Computed values

crystal, symmetry, functional, remark, result, observed
Tl₃CaMn₂Cl₉, "P-3m1, #164", r2SCAN+U+rVV10, -, E_hull 31 meV atom⁻¹; crystallographic density D_x 4.53 g/cm^3; energy of formation including the spin-orbit interaction -1.624 eV atom⁻¹, -
K2Na3H5, C2/m, r2SCAN, -, E_hull 19 meV atom⁻¹; crystal binding energy relative to isolated atoms 1.93 eV atom⁻¹; crystallographic density D_x 1.46 g/cm^3, -
LaP₅, "P2₁/m, #11", r2SCAN, -, E_hull 0.0 meV atom⁻¹; crystal binding energy relative to isolated atoms 4.17 eV atom⁻¹; crystallographic density D_x 3.67 g/cm^3, -
KTl₂RuBr₆, "R-3, #148", r2SCAN+rVV10, -, E_hull 53 meV atom⁻¹; crystal binding energy relative to isolated atoms 3.02 eV atom⁻¹; crystallographic density D_x 5.36 g/cm^3; energy of formation including the spin-orbit interaction -0.865 eV atom⁻¹, -
C₁₂H₄₂Cl₁₄N₆Pb, "P-1, #2", r2SCAN+rVV10, -, E_hull 84 meV atom⁻¹; crystal binding energy relative to isolated atoms 3.68 eV atom⁻¹; crystallographic density D_x 1.94 g/cm^3; energy of formation including the spin-orbit interaction -0.464 eV atom⁻¹, -
KLiWO4, Cc, r2SCAN, -, E_hull 0.0 meV atom⁻¹; crystal binding energy relative to isolated atoms 5.51 eV atom⁻¹; crystallographic density D_x 4.09 g/cm^3; energy of formation including the spin-orbit interaction -2.396 eV atom⁻¹, -
GaAlO₃, "Pna2₁, #33", r2SCAN, -, E_hull 27 meV atom⁻¹; crystal binding energy relative to isolated atoms 5.66 eV atom⁻¹; crystallographic density D_x 5.00 g/cm^3, -
RbAgLaCl5, C2/c, r2SCAN+rVV10, -, E_hull 104 meV atom⁻¹; crystal binding energy relative to isolated atoms 3.94 eV atom⁻¹; crystallographic density D_x 3.31 g/cm^3, -
C₈H₁₂FeK₂N₁₂, "R-3, #148", r2SCAN+rVV10, -, E_hull 56 meV atom⁻¹; crystal binding energy relative to isolated atoms 4.63 eV atom⁻¹; crystallographic density D_x 1.65 g/cm^3, -
C₁₇H₁₄N₄OS, "P-1, #2", r2SCAN+rVV10, -, E_hull 239 meV atom⁻¹; crystal binding energy relative to isolated atoms 5.13 eV atom⁻¹; crystallographic density D_x 1.52 g/cm^3, -
Ba₂BiFeO₆, "Fm-3m, #225", r2SCAN+U, -, E_hull 0.0 meV atom⁻¹; crystallographic density D_x 7.47 g/cm^3; energy of formation including the spin-orbit interaction -2.131 eV atom⁻¹, -
Rb₃Ac₂NpSe₆, "C2/m, #12", r2SCAN+rVV10, -, E_hull 6 meV atom⁻¹; crystal binding energy relative to isolated atoms 4.59 eV atom⁻¹; crystallographic density D_x 5.68 g/cm^3; energy of formation including the spin-orbit interaction -1.967 eV atom⁻¹, -
TlAgPuBr₆, "P-31c, #163", r2SCAN+rVV10, -, E_hull 37 meV atom⁻¹; crystal binding energy relative to isolated atoms 3.19 eV atom⁻¹; crystallographic density D_x 5.51 g/cm^3; energy of formation including the spin-orbit interaction -1.166 eV atom⁻¹, -
MnBr₂F₈, "P-1, #2", r2SCAN+rVV10, -, E_hull 225 meV atom⁻¹; crystal binding energy relative to isolated atoms 2.66 eV atom⁻¹; crystallographic density D_x 3.86 g/cm^3, -
Cu₂AlCrO₄, "P-3m1, #164", r2SCAN+U, -, E_hull 9 meV atom⁻¹; crystallographic density D_x 5.41 g/cm^3, -
BiCu₃S₃, "P2₁2₁2₁, #19", r2SCAN, -, E_hull 12 meV atom⁻¹; crystal binding energy relative to isolated atoms 3.55 eV atom⁻¹; crystallographic density D_x 6.12 g/cm^3; energy of formation including the spin-orbit interaction -0.259 eV atom⁻¹, "density = 6.19 g/cm³ (wittichenite, synthetic), formation enthalpy = -209.9 kJ/mol (powder, 298 K, EMF with solid electrolyte)"
RbLiSnSe2, C2/m, r2SCAN+rVV10, -, E_hull 26 meV atom⁻¹; crystal binding energy relative to isolated atoms 3.32 eV atom⁻¹; crystallographic density D_x 4.24 g/cm^3; energy of formation including the spin-orbit interaction -1.049 eV atom⁻¹, -
Fr₂AgPS₄, "P-1, #2", r2SCAN+rVV10, -, E_hull 0.0 meV atom⁻¹; crystallographic density D_x 4.96 g/cm^3; energy of formation including the spin-orbit interaction -0.894 eV atom⁻¹, -
Tl₂PuBr₆, "P2₁/c, #14", r2SCAN+U, -, E_hull 7 meV atom⁻¹; crystallographic density D_x 5.75 g/cm^3, -
NdTmH2Br4, P-6m2, r2SCAN+rVV10, 4f levels left out, E_hull 16 meV atom⁻¹; crystallographic density D_x 5.84 g/cm^3, -
BaGa4O7, P63/m, r2SCAN, -, E_hull 0.0 meV atom⁻¹; crystal binding energy relative to isolated atoms 5.09 eV atom⁻¹; crystallographic density D_x 5.73 g/cm^3, -
TlIn₂AcBr₆, "R3, #146", r2SCAN+rVV10, -, E_hull 104 meV atom⁻¹; crystal binding energy relative to isolated atoms 3.39 eV atom⁻¹; crystallographic density D_x 5.26 g/cm^3; energy of formation including the spin-orbit interaction -1.325 eV atom⁻¹, -
C₃₀H₁₄F₁₀, "P-1, #2", r2SCAN+rVV10, -, E_hull 321 meV atom⁻¹; crystal binding energy relative to isolated atoms 5.38 eV atom⁻¹; crystallographic density D_x 1.73 g/cm^3, -
Ca₃Ag₂Br₈, "C2/m, #12", r2SCAN+rVV10, -, E_hull 22 meV atom⁻¹; crystal binding energy relative to isolated atoms 3.61 eV atom⁻¹; crystallographic density D_x 4.09 g/cm^3, -
CsKTcI6, P312, r2SCAN+rVV10, -, E_hull 126 meV atom⁻¹; crystal binding energy relative to isolated atoms 2.72 eV atom⁻¹; crystallographic density D_x 3.89 g/cm^3; energy of formation including the spin-orbit interaction -0.813 eV atom⁻¹, -
Rb₄P₂₁I, "Cmcm, #63", r2SCAN+rVV10, -, E_hull 0.0 meV atom⁻¹; crystal binding energy relative to isolated atoms 3.41 eV atom⁻¹; crystallographic density D_x 2.61 g/cm^3; energy of formation including the spin-orbit interaction -0.363 eV atom⁻¹, -
NaTl₂HgCl₅, "Cmc2₁, #36", r2SCAN+rVV10, -, E_hull 50 meV atom⁻¹; crystal binding energy relative to isolated atoms 2.73 eV atom⁻¹; crystallographic density D_x 5.50 g/cm^3; energy of formation including the spin-orbit interaction -1.222 eV atom⁻¹, -
Li₄FeTeO₆, "C2, #5", r2SCAN+U, -, E_hull 31 meV atom⁻¹; crystallographic density D_x 4.48 g/cm^3; energy of formation including the spin-orbit interaction -1.900 eV atom⁻¹, -
Sr2Co(CO3)F5, P21/c, r2SCAN+U, -, E_hull 37 meV atom⁻¹; crystallographic density D_x 4.20 g/cm^3, -
IOF₃, "P2₁2₁2₁, #19", r2SCAN+rVV10, -, E_hull 6 meV atom⁻¹; crystal binding energy relative to isolated atoms 2.72 eV atom⁻¹; crystallographic density D_x 4.48 g/cm^3; energy of formation including the spin-orbit interaction -1.315 eV atom⁻¹, -
Y₂ScZnC, "P4/mmm, #123", r2SCAN, -, E_hull 39 meV atom⁻¹; crystal binding energy relative to isolated atoms 4.68 eV atom⁻¹; crystallographic density D_x 4.63 g/cm^3, -
Na₃B₅O₈S, "P2₁/c, #14", r2SCAN, -, E_hull 3 meV atom⁻¹; crystal binding energy relative to isolated atoms 5.87 eV atom⁻¹; crystallographic density D_x 2.41 g/cm^3, -